Calculated properties

Within r²SCAN+rVV10, demicheleite-(Br) (BiSBr) [Pnma] is found to have a strongest Raman mode frequency of 292 cm^-1, an absolute Raman efficiency of the dominant line at wavenumbers greater than 50 cm⁻¹ of 3215.3 10⁻⁹ per cm and steradian, a Raman efficiency summed over all non-longitudinal modes above 50 cm⁻¹ of 11615.7 10⁻⁹ per cm and steradian, an integrated intensity of the dominant Raman line normalised to the sum over all lines above 50 cm⁻¹ (LO lines excluded) of 28 % and a frequency of the highest optical mode at q = 0 neglecting LO–TO splitting of 297 cm^-1. When BiSBr (Pnma) is measured, the highest zone-centre phonon is 287 cm⁻¹ (at room temperature, by Raman spectroscopy, on crystals).